Simulation summary

## magnesium cadmium zinc selenide Mg2Cd4ZnSe7 [R3m]
HSE06 hybrid DFT results
calculated widest gap near the Fermi level: 1.901 eV
calculated gap between filled and empty levels: 1.901 eV

## NaLiY2F8 [Cmcm], neutral F vacancy (next to 2 Y), 24-atom cell
TM results
calculated widest gap near the Fermi level: 5.291 eV
calculated gap between filled and empty levels: 0.168 eV

## sodium aluminum fluoride Na3AlF6 [P21/c], Ga_Al, 1 in 4
r²SCAN+D3(BJ) results
calculated widest gap near the Fermi level: 7.750 eV
calculated gap between filled and empty levels: 7.750 eV

## Hf3Si3N8 [C2]
WC results
calculated widest gap near the Fermi level: 1.735 eV
calculated gap between filled and empty levels: 1.735 eV

## orthorhombic FeSi2, Cr_Fe (site 2 of 2), 1 in 8
HSE06 hybrid DFT results
remark: doubtful
calculated widest gap near the Fermi level: 0.953 eV
measured: undoped FeSi2 (β, orthorhombic, Cmce): band gap 0.87 eV (298 K, direct)

## Ga4AlAs5 [I-4m2]
HSE06 hybrid DFT results
calculated widest gap near the Fermi level: 1.593 eV
calculated gap between filled and empty levels: 1.593 eV
measured: Al0.2Ga0.8As (alloy, F-43m): band gap 1.7 eV (film, host layers of quantum well solar cell)

## MgPSe3, Si_P in a sheet, 12.5% Si
HSE03 results
calculated widest gap near the Fermi level: 2.678 eV
largest spin moment on one atom: 0.111 μB

## barium lanthanum niobium oxide Ba2LaNbO6 [C2/m]
HSE06 hybrid DFT results
calculated widest gap near the Fermi level: 4.613 eV
calculated gap between filled and empty levels: 4.613 eV

## monoclinic WO3 [P21/c], Ir_W (site 2 of 2), 1 in 8
optB88-vdW results
remark: doubtful: the moment doesn't fit the electron count, so bands are partly filled on this k-mesh
calculated widest gap near the Fermi level: 0.474 eV
calculated gap between filled and empty levels: 0.000 eV
measured: WO3 (P21/c): band gap 2.8 eV (n-type)

## ilmenite SnCdO3 [R-3], substitutional vanadium impurity at the Sn site, 1 in 8
r2SCAN meta-GGA results
calculated widest gap near the Fermi level: 1.937 eV
calculated gap between filled and empty levels: 0.064 eV
measured: undoped SnCdO3 (ilmenite, R-3): band gap 3.07 eV

## FePSe [P21/c]
HSE06 hybrid DFT results
calculated widest gap near the Fermi level: 1.180 eV

## Cs2TeOF4 [Cmcm], V_Cs[0] (5-fold site), 32-atom cell
HSE06 hybrid DFT results
calculated widest gap near the Fermi level: 6.079 eV
calculated gap between filled and empty levels: 0.018 eV
net spin moment of the cell: 1 μB
largest spin moment on one atom: 0.078 μB

## Cs3As2Cl9 [P-3m1], Ba_Cs (site 2 of 2), 1 in 6
DD-RSH-CAM results
calculated widest gap near the Fermi level: 3.281 eV
calculated gap between filled and empty levels: 3.281 eV
net spin moment of the cell: 1 μB
largest spin moment on one atom: 0.421 μB

## K4HClBr2 [P2/m], Se_Cl, 1 in 4
r2SCAN meta-GGA results
calculated widest gap near the Fermi level: 3.964 eV
calculated gap between filled and empty levels: 0.277 eV

## 3R-CuScO2, Ta_Sc, 1 in 7
r²SCAN+SOC results
remark: doubtful: the moment doesn't fit the electron count, so bands are partly filled on this k-mesh
calculated widest gap near the Fermi level: 1.831 eV
calculated gap between filled and empty levels: 0.000 eV
measured: undoped CuScO2 (3-layer polytype, R-3m): optical gap 3.88 eV (powder, UV-vis absorption spectra)

## 4H-SiC [P63mc]
PBEsol0 results
calculated widest gap near the Fermi level: 3.830 eV
calculated gap between filled and empty levels: 3.830 eV
measured: band gap 3.23 eV (4H, indirect)

## cadmium mercury zinc sulfide Cd3Hg2ZnS6 [P3m1], V_Cd[0] (site 3 of 3), 48-atom cell
HSE06 hybrid DFT results
remark: doubtful: the run may have ended in a false, metastable or unconverged electronic or spin state
calculated widest gap near the Fermi level: 1.278 eV
calculated gap between filled and empty levels: 0.000 eV

## clinopyroxene MgGeO3, Sc_Mg (site 2 of 2), 1 in 8
HSE06 hybrid DFT results
calculated widest gap near the Fermi level: 4.210 eV
calculated gap between filled and empty levels: 0.000 eV
measured: undoped MgGeO3 (Pbca): optical gap 5.68 eV (polycrystal, 295 K, diffuse reflectance)

## titanium manganese fluoride Ti2MnF9 [P-3m1]
r²SCANh results
calculated widest gap near the Fermi level: 2.268 eV
largest spin moment on one atom: 4.629 μB

## HfSiO4 [I41/amd], Na substituting for Hf, 16.7% Na
GGA-PBEsol results
remark: doubtful: the moment doesn't fit the electron count, so bands are partly filled on this k-mesh
calculated widest gap near the Fermi level: 4.702 eV
calculated gap between filled and empty levels: 0.000 eV
measured: undoped HfSiO4 (amorphous): band gap 6.0 eV

## RbBrF2 [P63/mmc]
HSE06 hybrid DFT results
calculated widest gap near the Fermi level: 4.596 eV
calculated gap between filled and empty levels: 4.596 eV

## BaHBr2 [P2/m], V_Br[0] (14-fold site), 32-atom cell
DSH results
calculated widest gap near the Fermi level: 4.554 eV
calculated gap between filled and empty levels: 2.096 eV
net spin moment of the cell: 1 μB
largest spin moment on one atom: 0.039 μB

## gallium aluminum arsenide GaAl6As7 [R3], V_As[0] (site 2 of 3), 56-atom cell
HSE06+SOC results
calculated widest gap near the Fermi level: 1.001 eV
net spin moment of the cell: 0.998 μB
largest spin moment on one atom: 0.234 μB
largest orbital moment on one atom, in size: 0.000 μB

## BaAgSbSe3 [P21/m], Bi substituting for Sb, 1 in 4
r2SCAN meta-GGA results
calculated widest gap near the Fermi level: 0.920 eV
calculated gap between filled and empty levels: 0.920 eV